Computed values

| Crystal | Space group | Case | experimental value | Method | Remark | Result |
|---|---|---|---|---|---|---|
| FePtGa | P63/mmc | (10-12) surface | - | DFT-r2SCAN | - | surface energy γ 1.39 J m-2 |
| GdPdZn | P-62m | - | - | DFT-r2SCAN | - | DOS at E_F 0.64 per eV per atom |
| SrBi4Ti4O15 | Cmc21 | - | - | DFT-r2SCAN | - | conduction-band effective mass 1.90 m_0 |
| PrNHCl (0001) | P6_3mc | - | - | r2SCAN+rVV10 | may be polar | surface energy γ 0.86 J m-2 |
| 3R-molybdenum(IV) selenide | R3m | - | MoSe2 (2H, P63/mmc): highest zone-centre phonon 353 cm⁻¹ (few layers, film, 2 layers, 300 K, confocal Raman) | vdW-DF2 | without LO-TO splitting | top zone-centre optical mode 302 cm⁻¹ |
| Mg3Ru2CuSn3 | P-62m | - | - | DFT-r2SCAN | - | Bader volume averaged over Mg sites 5.8 Å^3; Bader volume averaged over Ru sites 23.0 Å^3; Bader volume averaged over Cu sites 22.9 Å^3; Bader volume averaged over Sn sites 23.5 Å^3 |
| Y2GeS | I4_1/amd | - | - | DFT-r2SCAN | - | formation enthalpy -1.73 eV atom⁻¹ |
| VIrGe | F-43m | - | - | DFT-r2SCAN | - | shear elastic modulus 73.9 GPa; tensile modulus 198 GPa; Poisson's ratio (μ) 0.34; density ρ 10.8 g/cm^3; bulk modulus of elasticity 205 GPa; universal anisotropy 0.34 |
| HfZrIr2Co2In2 | P-4m2 | - | - | SevenNet-0 (machine-learned potential) | - | elastic constant C44 48.44 GPa; Poisson's ratio from the Hill-averaged bulk and shear moduli 0.432; longitudinal sound velocity v_l (polycrystalline) 4.070 km s⁻¹; transverse acoustic velocity v_T in polycrystalline form 1.412 km s⁻¹; Debye temperature derived from elastic moduli 187.3 K |
| Sr2AuAs | Fm-3m | - | - | DFT-HSE06 | - | theoretical minimum direct band gap 1.11 eV; theoretical band gap including spin-orbit coupling 0.72 eV; theoretical min. direct gap (incl. SOC) 0.82 eV |
| Cd2ZnO3 | Imm2 | - | - | DFT-r2SCAN | - | Cd 4d orbital occupancy per atom 9.9; occupied Cd 4d band center relative to the valence band maximum -6.77 eV; Zn 3d orbital occupancy per atom 9.9; occupied Zn 3d band center relative to the valence band maximum -4.42 eV; O 2p orbital occupancy per atom 5.3; occupied O 2p band center relative to the valence band maximum -2.34 eV |
| cobalt monotelluride | P4/nmm | - | - | PBEsol+SOC | - | electronic density of states near the Fermi level (within about 0.2 eV) 1.067 states/eV per atom |
| Cu3O2(PO4) | Cmc2_1 | - | - | DFT-r2SCAN | - | shear elastic modulus 36.9 GPa; tensile modulus 90.8 GPa; Poisson's ratio (μ) 0.23; density ρ 4.58 g/cm^3; bulk modulus of elasticity 44.5 GPa; universal anisotropy 1.6 |
| Be2SiSe4 | I-4 | - | - | r2SCAN+rVV10 | - | bulk modulus 62 GPa |
| Sr2Bi2O7 | Imma | - | - | DFT-r2SCAN | - | largest ω_LO among the polar modes 645 cm⁻¹ |
| LaPdBi2 | - | (101) film, thickness t ≈ 8 Å (ordered-cell indices) | - | HSE12 | - | vacuum work function 4.29 eV |